DFT results

TiSb₂(101)/Co₂MnSi(110) stack by r2SCAN+rVV10 → W_sep 2.45 J/m^2, shortest film–substrate distance 2.45 Å, contact potential difference (CPD) -0.39 eV
orthorhombic zinc metasilicate (ZnSiO₃) (Amm2, orthorhombic) by PBEsol → lowest zone-centre optic mode frequency (negative when imaginary) 74.31 1/cm, direction-averaged optical dielectric constant 2.925, static refractive index n(0) averaged over directions 1.710 [observed: ZnSiO3 (amorphous): refractive index 1.65 (at 589 nm)]
C2/c NdNbO4(22-1) on Cmcm La3TaO7(110) by r2SCAN+rVV10 with HSE06 band edges (remark: 4f levels left out) → hole barrier from NdNbO₄ into La₃TaO₇ -1.08 eV, electron barrier from La₃TaO₇ into NdNbO₄ -0.825 eV
cubic ScMgNiIr (F-43m, cubic) by r²SCAN → bare conduction-electron plasma energy E_p 4.02 eV, energy of the lowest plasmon mode 13.46 eV, quasi-static Q_LSPR (−ε_1/ε_2) at 633 nm 0.77, opaque-surface solar absorptance α_sol 36 %, visible light transmittance of a 10 nm film 40 %, average interband contribution to Im(ε) in the 800–2500 nm range 54
monoclinic AgCu₂F₄ (C2/c, monoclinic) by r²SCAN → magnetic moment per atom 0.1 μB per atom
ZnPaCl6 (C2/m) by r2SCAN+rVV10 → Pa-site μ_spin magnitude (incl. SOC) 0.85 μB, total spin magnetization with SOC 0.93 μB per formula unit
hexagonal TmAgSi (P-62m, hexagonal) by r2SCAN with spin–orbit coupling (remark: The undoped crystal's own electrons and holes change the coefficient by 10 μV/K or more up to 10²¹ per cm³ at 300 K, up to 10²¹ at 600 K and up to 10²¹ at 900 K, and the second set's often at heavier doping and lower temperature too. Those values, of which some even have their sign reversed, hang on the overlap, and on giving electrons and holes the same relaxation time. r2SCAN can close a real gap. In the DFT code and without spin-orbit coupling, HSE06 gives these bands no gap) → intrinsic Seebeck coefficient along the a axis at 300 K -6 μV K⁻¹, intrinsic Seebeck coefficient along the a axis at 600 K 1 μV K⁻¹, intrinsic Seebeck coefficient along the a axis at 900 K 13 μV K⁻¹, thermopower S (undoped, c direction, 300 K) -21 μV K⁻¹, thermopower S (undoped, c direction, 600 K) -25 μV K⁻¹, thermopower S (undoped, c direction, 900 K) -20 μV K⁻¹
monoclinic Zr₄Mo₂Ga₃C₃ (C2/c, monoclinic) by r²SCAN → product of resistivity and electron mean free path along the least favourable axis 49.6 ×10⁻¹⁶ Ω m²
tetragonal Mn₃Al₅ (P4/mmm, tetragonal) by rMS-RPBEl → DOS within ~0.2 eV of E_F 0.397 states/eV per atom, spin polarization near E_F -79.61 %, maximum site-projected spin moment 1.544 μB
orthorhombic ZrAl₂Ge₂ (Cmcm, orthorhombic) by r²SCAN → ⟨V_Bader⟩(Zr) 14.8 Å³, ⟨V_Bader⟩(Al) 13.8 Å³, ⟨V_Bader⟩(Ge) 22.3 Å³
As2OSeS (P1) by rVV10 → lowest zone-centre optic mode frequency (negative when imaginary) 43.90 1/cm
hexagonal Zr₆RuTe₂ (P-62m, hexagonal) by r²SCAN → ω_p (E ∥ a) 2.1 eV, ħω_p,c 5.3 eV
ZrSe3 (P21/m), -1.5% biaxial strain in the (001) plane by GFN1-xTB (tight binding) → DOS within ~0.2 eV of E_F 0.087 states/eV per atom, strain energy 4.058 meV per atom, avg. in-plane stress (+ = tension) -1.874 GPa
Sc3Pb (Pm-3m) by PBEsol → volume 23 Å³/atom
tetragonal Ti₂FeGe₂ (P4/mbm, tetragonal) by r²SCAN → volume 15 Å³/atom
C8H8N2O3 (P-1) by r2SCAN+rVV10 → volume 9 Å³/atom [observed: volume 9.53 Å³/atom (130 K, diffraction)]
BaFe2Si2O7 (P21/c) by r2SCAN+U → n-type DOS effective mass 0.31 m0, effective conduction band density of states (300 K) 4.4e+18 cm^-3, spacing of the two lowest conduction bands in the spin channel of the CBM 0.32 eV, separation between E_c↑ and E_c↓ 0.12 eV, m_h* 6.0 m0, hole density-of-states effective mass 7.8 m0
MgSe₀.₄₈₉S₀.₅₁₁ (F-43m, cubic), chemically disordered alloy by r2SCAN+rVV10 → volume 24 Å³/atom
hexagonal titanium(IV) sulfide (TiS₂) (P6₃mc, hexagonal), ultrathin sheet, 1-layer-thick film by r2SCAN+D3(BJ) → cleavage energy E_cl 0.4 J/m^2
PtP₂(100)/Pb₂ZrTiO₆(110) [perovskite (100)] stack by r2SCAN+rVV10 → W_sep 1.00 J/m^2, shortest film–substrate distance 1.64 Å, interfacial dipole 2.23 eV
rhombohedral CaMgSe₂ (R-3m, rhombohedral), missing Se atom by DD-RSH-CAM (remark: further charges may be stable) → double donor level (2+/1+) above E_v 2.07 eV, double donor level (2+/1+) below E_c 1.85 eV, donor level (1+/0) above E_v 2.71 eV, donor level (1+/0) below E_c 1.22 eV
La2YAg2 (P4/mbm) by r²SCAN → incompressibility 51 GPa
monoclinic antimony tritelluride (Sb₂Te₃) (C2/m, monoclinic) by r2SCAN+rVV10 → hull distance 0.0 meV per atom, cohesive energy E_c 2.75 eV per atom, density ρ 6.25 g cm⁻³, ΔH_f (incl. SOC) -0.120 eV per atom [observed: Sb2Te3 (R-3m): cohesive energy 2.53 eV per atom (heats of formation), density 6.5 g/cm³ (300 K); Sb2Te3 (rhombohedral, R-3m): formation enthalpy -56.5 kJ/mol, or -0.117 eV/atom (298 K)]
rhombohedral Fr₂HfTe₃O₁₂ (R-3m, rhombohedral) by r²SCAN → hull distance 0.0 meV per atom, density ρ 7.16 g cm⁻³, ΔH_f (incl. SOC) -1.764 eV per atom
wurtzite gallium(III) nitride, Pdᵢ migration, net charge 0 by r²SCAN (remark: this method missed its lab check) → E_mig (within the (0 0 1) plane) 0.64 eV
monoclinic V₂Pt₂S₃Se₅ (Cm, monoclinic), Cl incorporated on the S sublattice (site 2 of 3), 1 in every 6 substituted by rVV10 (remark: doubtful: it relaxed to a cell whose proportions differ from the given one's by over 8%) → ΔE_sub 0.0 eV
monoclinic BaMg₂Al₂N₄ (Cm, monoclinic) by r²SCAN → volume 13 Å³/atom
SrCa5Mg3 (P63/mcm) by r²SCAN → dip position in the reflection spectrum 390 nm, reflectance at the dip 43 %
hexagonal CaPdO₃ (P6₃22, hexagonal) by r2SCAN shifted to the HSE06 gap → refractive index n (λ → ∞) 2.28, ion-clamped dielectric constant 5.18, RI at 589 nm 2.39, long-wavelength Δn 0.301, Δn(589 nm) 0.334, Abbe number (ν_d) 14
MgAl2SiN4 (Pmn21) by AFQMC on cohesion (with the RPA's size correction) → atomisation energy per atom calculated with AFQMC 5.62 eV per atom, ratio of the correlation contribution to the total cohesive energy 35.3 %
orthorhombic strontium tetraborate (SrB₄O₇) (Pmn2₁, orthorhombic) by HSEsol → a-axis lattice constant 10.644 Å, unit-cell edge length b 4.392 Å, cell length c 4.200 Å [observed: a = 10.711, b = 4.427, c = 4.235 Å (diffraction, on the paper's own axes)]
monoclinic Mn₂Ga₂Ge (C2/m, monoclinic) by r²SCAN → EFG V_zz (Mn) 2.00 ×10²¹ V/m², manganese electric field gradient (EFG) asymmetry parameter 0.40, Mn quadrupolar coupling constant C_Q (absolute value) 15.9 MHz, frequency of the uppermost Mn NQR line 4.65 MHz, EFG V_zz (Ga) -7.96 ×10²¹ V/m², gallium electric field gradient (EFG) asymmetry parameter 0.13